First-principles data

## triclinic Na3H5Se4O16 in P-1, #2
r2SCAN results
cell volume per atom: 12.5 Å³ per atom
expt.: volume 12.28 Å³/atom (diffraction)

## orthorhombic TiRuAl2Si2 in F222, #22
r2SCAN results
cell volume per atom: 14.1 Å³ per atom

## tetragonal RbTlCaI4 in I4mm, #107
r2SCAN+rVV10 results
cell volume per atom: 45.9 Å³ per atom

## rhombohedral CeIrH6 in R-3m, #166
r2SCAN results
cell volume per atom: 9.1 Å³ per atom